[HSE06 hybrid DFT] xenotime erbium phosphate (remark: 4f levels left out): theoretical Eg^dir = 8.34 eV
[HSE06 hybrid DFT] ErLuCl6 [C2/c] (remark: 4f levels left out): theoretical Eg^dir = 6.15 eV
[r2SCAN meta-GGA] Na2MgGeS4 [I-42m]: theoretical Eg^dir = 3.00 eV
[HSE06 hybrid DFT] KLiGeF6 [P312]: theoretical Eg^dir = 8.92 eV
[DFT (PBE)] indium molybdate (In2Mo3O12) [C2]: theoretical Eg^dir = 3.18 eV
[HSE06 hybrid DFT] Li5GeP3 [C2/m]: theoretical Eg^dir = 1.88 eV
[HSE06 hybrid DFT] monoclinic sodium antimony disulfide [C2/c]: theoretical Eg^dir = 1.45 eV; vs observed: NaSbS2 (alloy, Fm-3m): smallest direct gap = 2.0 eV (film, optical absorption)
[r2SCAN meta-GGA] antifluorite K2PtCl6 [Fm-3m]: theoretical Eg^dir = 2.05 eV